DFT-HSE06 run on La3CuGeSe7 in P63, hexagonal, Ge vacancy defect finished: transition level above valence band (+2/+1) = 0.74 eV, transition level below conduction band (+2/+1) = 1.41 eV, transition level above valence band (0/-2) = 1.03 eV, transition level below conduction band (0/-2) = 1.12 eV
r2SCAN+U run on O3-type sodium ferrite finished: mean Bader charge (Na) = 0.86 e, mean Bader charge (Fe) = 1.88 e, mean Bader charge (O) = -1.37 e
r2SCAN+U run on Cu3CrO6 in R3 finished: energy above hull = 223 meV/atom, density = 5.78 g/cm³
r2SCAN+rVV10 run on SnIr2O6 in C2/m, monoclinic finished: net magnetic moment = 0.0 μB/atom
r2SCAN+rVV10 run on hexagonal LaGa2(10-11) deposited on hexagonal CuAlO2(10-10) finished: shortest distance across = 2.32 Å, interface dipole = -0.0579 eV
r2SCAN+rVV10 run on cubic GeTe(111) deposited on rhombohedral MoS2(0001) finished: work of separation = 0.32 J/m², shortest distance across = 2.94 Å, interface dipole = -0.20 eV
r2SCAN+rVV10 run on C16H18O4 in P-1, triclinic finished: mean Bader charge (C) = 0.24 e, mean Bader charge (H) = 0.04 e, mean Bader charge (O) = -1.17 e
DFT-r2SCAN run on YNiAl in Pbcm finished: interband ε2 (3 eV) = 11, interband ε2 (5 eV) = 7.0
r2SCAN+rVV10 run on Ni3CoTe8 in C2/m finished: interband ε2 (3 eV) = 9.6, interband ε2 (5 eV) = 6.0
DFT-r2SCAN run on RhP3 in Im-3, (110) surface, ending in 2 P over 2 Rh and, on the other side, ending in P over 2 P finished: mean surface energy = 1.46 J/m², mean tensile surface stress averaged over directions = 0.6 N/m
GLLB-SC run on zircon-type hafnium orthosilicate, +1% uniaxial deformation along [001], cell otherwise fixed finished: hole mass (harmonic mean over directions) = 3.012 m_e
r2SCAN+rVV10 shifted to the HSE06 gap run on C10H16Cl4CuN2 in P1, triclinic finished: refractive index at 589 nm (at 43° from a) = 1.71, refractive index at 589 nm (at 41° from b) = 1.71, refractive index at 589 nm (at 20° from c) = 1.73
DFT-r2SCAN run on Rb2Al2Si3O10 in Fdd2, orthorhombic finished: powder d = 0.07 pm/V, largest d with pump and harmonic polarised alike = 0.12 pm/V, Miller ratio = 0.029 pm/V
r2SCAN with HSE06 band edges run on BeCdGe2P4 in I-4, tetragonal, P vacancy defect (remark: further charges may be stable) finished: emission width at 300 K (electron capture at charge 0) = 0.26 eV
DFT-HSE06 run on zinc-blende GaAs in F-43m, As on Ga's site next to Se on As's site finished: binding energy (positive if they attract) (As_Ga(0) + Se_As(+1) → As_Ga–Se_As(+1)) = 0.63 eV
r2SCAN+U run on Mn2FeAlO6 in P1, triclinic finished: elastic constant (C24) = 7.5 GPa, elastic constant (C25) = -3.7 GPa, elastic constant (C26) = -4.9 GPa, elastic constant (C34) = 24.9 GPa, elastic constant (C35) = 5.8 GPa, elastic constant (C36) = -6.8 GPa
r2SCAN+rVV10 run on CoCrS2 in P-4m2 finished: states at the Fermi level per eV per atom of its element (Co 3d) = 0.54, states at the Fermi level per eV per atom of its element (Cr 3d) = 0.27, states at the Fermi level per eV per atom of its element (S 3p) = 0.057
r2SCAN+D3(BJ) run on A15 V3Ge finished: density of states within about 0.4 eV of the Fermi level = 1.184 states/eV per atom
DFT-r2SCAN run on Pd5ZnS in P4/mmm, tetragonal finished: unscreened plasma energy of free electrons = 2.87 eV, least unscreened plasma energy over polarisations = 2.67 eV, plasmonic quality −ε1/ε2 at 633 nm = 0.42, sunlight absorbed by an opaque piece = 37 %, daylight through a 10 nm film = 22 %, width of hyperbolic range = 0.00 eV
DFT-r2SCAN run on Hf2ZrZn3 in P4/mmm, tetragonal finished: interband ε2 (0.5 eV) = 45, interband ε2 (0.75 eV) = 37, interband ε2 (1 eV) = 30, interband ε2 (1.25 eV) = 24, interband ε2 (1.5 eV) = 28, interband ε2 (2 eV) = 27
r2SCAN+U run on LaTi3O7 in P21/m finished: field gradient Vzz (La) = 18.5 ×10²¹ V/m², field gradient's asymmetry (La) = 0.94, quadrupole coupling size (La) = 92.2 MHz, highest NQR line (La) = 17.9 MHz
DFT-r2SCAN run on β-silicon triboride finished: electron Frohlich coupling = 0.164, electron polaron binding = 7.1 meV, electron polaron mass = 0.49 m_e, hole Frohlich coupling = 0.182, hole polaron binding = 8.0 meV, hole polaron mass = 0.69 m_e
r2SCAN+rVV10 run on C13H20O2 in Cc finished: bulk over shear modulus = 1.79, longitudinal sound speed = 4.01 km/s, transverse sound speed = 2.27 km/s, mean sound speed = 2.53 km/s, Debye temperature = 373 K, minimum lattice thermal conductivity = 1.2 W/(m K)
DFT-r2SCAN run on Ni2In-type calcium hydride finished: volume = 11 Å³/atom; vs expt.: CaH2 (Pnma): volume = 12.25 Å³/atom (150 K, diffraction)
DFT-HSE06 run on BaSrAu2P2 in P-3m1, trigonal, same cell size and shape as BaSrAg2P2 finished: lowest optical phonon at the zone centre (negative if imaginary) = 52.66 cm⁻¹
WC run on RuAuF6 in R-3m, rhombohedral finished: net magnetic moment = 0.4 μB/atom
DFT-PBEsol run on ZnMoN2 in P63/mmc, hexagonal, biaxial ε_∥ = +0.75%, (10-10) plane finished: lowest optical phonon at the zone centre (negative if imaginary) = 61.62 cm⁻¹
DFT-r2SCAN run on LiInO2 in I41/amd finished: hole mass (in the ab plane) = 0.90 m_e, hole mass (along c) = 45 m_e
r2SCAN+U+rVV10 run on Rb2CoI4 in P21/m, monoclinic finished: mean spins with what they induce (Co) = 3 μB
r2SCAN+rVV10 with HSE06 band edges run on CuAsO4 in C2/m, As on Cu's site, in equilibrium with the phases into which the crystal would decompose (remark: further charges may be stable) finished: formation energy with Fermi level at valence band top (charge +2) = -0.86 eV, formation energy with Fermi level at valence band top (charge +1) = 0.42 eV, formation energy with Fermi level at valence band top (charge 0) = 1.94 eV
DFT-r2SCAN run on BaTh(PO4)2 in C2/c, monoclinic, at a temperature of 600 K finished: lattice thermal conductivity = 0.94 W/(m K), isotopically pure lattice thermal conductivity = 0.95 W/(m K), lattice thermal conductivity in 100 nm grains = 0.90 W/(m K), lattice thermal diffusivity = 0.35 mm²/s, isochoric heat capacity = 2.67 MJ/(m³ K), heat capacity weighted anharmonic linewidth percent of frequency = 5.8
DFT (LDA) run on Ni4MgSb in C2/m, monoclinic, same cell size and shape as Ni4ZnSb finished: density of states within about 0.2 eV of the Fermi level = 0.641 states/eV per atom